{"compound": "Cu2BeSiS4", "space_group": "I-42m, tetragonal", "method": "r²SCAN", "electron-phonon contribution to the band gap temperature coefficient at 300 K (fixed lattice) [meV/K]": -0.16, "fixed-lattice el-ph contribution to ΔE_g(ZPR) [meV]": -105, "phonon-induced band gap shift at 300 K (fixed lattice, including zero-point motion) [meV]": -120}
{"compound": "LiB", "space_group": "P63/mmc, hexagonal", "method": "r²SCAN", "Im ε_inter at ħω = 3 eV": 1.3, "Im ε_inter at ħω = 5 eV": 1.7}
{"compound": "Ca2(OH)2BrCl", "space_group": "P3m1", "method": "r²SCAN", "ΔE_hull [meV atom⁻¹]": 1, "cohesion energy [eV atom⁻¹]": 4.41, "density [g/cm^3]": 2.87}
{"compound": "Mo3W3Si2", "space_group": "R32, rhombohedral", "method": "HSE06", "volume per atom [A^3/atom]": 14.5}
{"compound": "Rb2C2O4", "space_group": "Pbam, orthorhombic", "system": "(010) surface plane, RbO termination above C", "method": "r²SCAN", "E_surf [J m⁻²]": 0.31}
{"compound": "alpha-FeSi2", "system": "isolated Ir impurity", "method": "r²SCAN", "Ir solution enthalpy [eV]": -0.54, "dissolution energy of iridium at saturation [eV]": 1.24, "Ir impurity relaxation volume Ω_rel [Å3]": 9.3}
{"compound": "LiNiH3", "space_group": "Pm-3m, cubic", "system": "holes", "method": "r2SCAN + SOC", "remark": "The undoped crystal's own electrons and holes change the coefficient by 10 μV/K or more up to 10²¹ per cm³ at 300 K, up to 10²¹ at 600 K and up to 10²¹ at 900 K, and the second set's often at heavier doping and lower temperature too. Those values, of which some even have their sign reversed, hang on the overlap, and on giving electrons and holes the same relaxation time. r2SCAN can close a real gap. HSE06 gives these bands no gap", "Seebeck coefficient at 600 K and a carrier concentration of 1e+18 cm⁻³ [μV K⁻¹]": -4, "Seebeck coefficient at 600 K and a carrier concentration of 1e+19 cm⁻³ [μV K⁻¹]": -4, "Seebeck coefficient at 600 K and a carrier concentration of 1e+20 cm⁻³ [μV K⁻¹]": -4, "Seebeck coefficient at 600 K and a carrier concentration of 1e+21 cm⁻³ [μV K⁻¹]": -4}
{"compound": "Al2O3", "space_group": "Pna21", "system": "holes", "method": "r2SCAN + SOC", "remark": "The holes are so heavy that they may hop rather than move in bands, which the calculation assumes", "(PF/τ)_max (300 K) [×10¹⁰ W/(m K² s)]": 12, "(PF/τ)_max (600 K) [×10¹⁰ W/(m K² s)]": 13, "(PF/τ)_max (900 K) [×10¹⁰ W/(m K² s)]": 12}
{"compound": "α-CaAlF5", "system": "(10-2) surface plane, F termination above CaAlF3, from the bulk band edges", "method": "HSE06", "surface electron affinity χ [eV]": 0.06}
{"compound": "cubic SrTiO3", "system": "(100) surface plane, TiO2 termination above SrO, from the bulk band edges", "method": "HSE06", "surface electron affinity χ [eV]": 3.80, "experimental value": "SrTiO3 (Pm-3m): surface electron affinity = 3.9 eV"}
{"compound": "BaPdIn6", "space_group": "P4/mmm, tetragonal", "method": "r²SCAN", "density of states at the Fermi level [per eV per atom]": 0.30}
{"compound": "Ce3MgAlS7", "space_group": "P63", "system": "at 300 K", "method": "r²SCAN", "a-axis κ_ph within one 100 nm crystallite [W m⁻¹ K⁻¹]": 1.1, "lattice thermal conductivity κ_L of an individual 100 nm crystallite along the b axis [W m⁻¹ K⁻¹]": 1.1, "grain-interior phonon thermal conductivity parallel to c at 100 nm grain size [W m⁻¹ K⁻¹]": 1.8}
{"compound": "SrZn15S16", "space_group": "Pm", "method": "PBEsol", "bulk modulus K [GPa]": 73}
{"compound": "Li2CaPuCl8", "space_group": "P-1, triclinic", "method": "r2SCAN+U", "total magnetic moment per atom [μ_B/atom]": 0.33}
{"compound": "V3W2", "space_group": "Fmmm, orthorhombic", "method": "r2SCAN+SOC", "volume per atom [A^3/atom]": 14.2}
{"compound": "NbInSn", "space_group": "Cmcm, orthorhombic", "method": "r²SCAN", "ΔE_f [eV atom⁻¹]": -0.02}
{"compound": "HoMnPS", "space_group": "P3m1, trigonal", "method": "r2SCAN+rVV10", "remark": "4f moments left out", "site magnetic moment (max.) [Bohr magnetons]": 3.95, "saturation magnetization [T]": 0.00, "lowest energy among non-FM spin configurations, referenced to FM [meV per magnetic atom]": -177}
{"compound": "CsCoCrCl6", "space_group": "C2", "method": "r2SCAN+U+rVV10", "VB effective density of states at 300 K [cm⁻³]": 6.2e+20, "E(VB) − E(VB−1) in the spin channel of the valence-band maximum [eV]": 0.02, "energy offset to the valence-band maximum of the other spin channel [eV]": 0.01}
{"compound": "MgPbCdO2ICl", "space_group": "Cm", "method": "r²SCAN", "remark": "doubtful", "direction-averaged hole mass m_h (harmonic mean) [m_e]": 0.836}
{"compound": "RbTcHCl6", "space_group": "P1, triclinic", "method": "r2SCAN+rVV10", "Cl 3p PDOS per atom integrated over occupied states": 5.4, "barycentre of the filled part of the Cl 3p band referenced to the valence band edge E_v [eV]": -2.41}
{"compound": "infinite-layer SrCuO2", "space_group": "P4/mmm", "system": "+3.6% uniaxial strain along [110]", "method": "HSE06", "calculated E_g [eV]": 0.00, "experimental value": "SrCuO2 (Cmcm): optical gap = 1.42 eV (roughly, for light polarised along the Cu–O chains, at 300 K, by optical absorption and photoreflectance, on a single crystal)"}
{"compound": "Fe2Co4CGe2", "space_group": "I4/mmm, tetragonal", "method": "PBEsol", "elastic constant C33 [GPa]": 434.7, "elastic constant C44 [GPa]": 144.7, "Voigt-Reuss-Hill Poisson ratio ν_VRH": 0.280, "longitudinal wave speed c_L in a polycrystal [km/s]": 6.938, "transverse sound velocity v_t of the polycrystalline aggregate [km/s]": 3.837, "Debye temperature (elastic) [K]": 586.5}
{"compound": "LaMg2TaN4", "space_group": "Pmn21, orthorhombic", "method": "r²SCAN", "root mean square displacement (RMSD) of Ta along the crystallographic a axis at 298 K [Å]": 0.059, "rms vibrational amplitude of Ta in the b direction at 298 K [Å]": 0.066, "root-mean-square displacement of tantalum along the c axis at 298 K [Å]": 0.069, "root mean square displacement (RMSD) of N along the crystallographic a axis at 298 K [Å]": 0.081, "rms vibrational amplitude of N in the b direction at 298 K [Å]": 0.086, "root-mean-square displacement of nitrogen along the c axis at 298 K [Å]": 0.089}
{"compound": "TaRu3", "space_group": "P-6m2, hexagonal", "system": "(10-11) surface plane, Ru termination above Ta", "method": "r²SCAN", "E_vac − E_F [eV]": 4.55}